At the HSEsol level, cubic BaF$_{2}$ (Fm$\bar{3}$m, cubic) (remark: of the electrons alone, at long wavelengths) shows a refractive index of 1.50 and a birefringence of 0.000. Experiment gives it a refractive index of 1.4759 (at 546 nm, 293 K).

According to B3LYP, hexagonal perovskite Ba$_{5}$Ta$_{4}$O$_{15}$ (remark: of the electrons alone, at long wavelengths) has a refractive index of 2.03 and a birefringence of 0.106.

At the r2SCAN with independent particles and r2SCAN's gap, at 589 nm level, zinc-blende AlP (F$\bar{4}$3m, cubic) (on the r2SCAN structure) shows a refractive index of 2.98 and a birefringence of 0.000. Experiment gives AlP (F-43m) a refractive index of 3 (zincblende, 298 K).

At the RPBE level, ilmenite NiTiO$_{3}$ (R$\bar{3}$, rhombohedral) (remark: of the electrons alone, at long wavelengths) shows a refractive index of 2.79 and a birefringence of 0.155.

According to HSE06, on the structure from r2SCAN+U+rVV10, of the electrons alone, at long wavelengths, La$_{2}$CoHfO$_{6}$ (P2$_{1}$/c, monoclinic) has a refractive index of 2.093 and a birefringence of 0.033.

According to PBE+D3, AgI (F$\bar{4}$3m, cubic) (remark: of the electrons alone, at long wavelengths) has a refractive index of 2.30 and a birefringence of 0.000. When it is measured, the refractive index is 2.22 (sphalerite, at 589 nm). When AgI (iodyrite, P63mc) is measured, the size of the birefringence is 0.01 (single crystal, at 589 nm).

According to DFT (r2SCAN), CaF$_{2}$ (Fm$\bar{3}$m, cubic) (on the r2SCAN+rVV10 structure) (remark: of the electrons alone, at long wavelengths) has a refractive index of 1.48 and a birefringence of 0.000. When it is measured, the refractive index is 1.4 (approximate). When CaF2 (Fm-3m) is measured, the size of the birefringence is 0.0025 (evaporated film, from columnar microstructure, optic axis normal to film).

At the DFT-PBEsol level, double perovskite Ca$_{2}$AlNbO$_{6}$ (remark: of the electrons alone, at long wavelengths) shows a refractive index of 2.15 and a birefringence of 0.0202.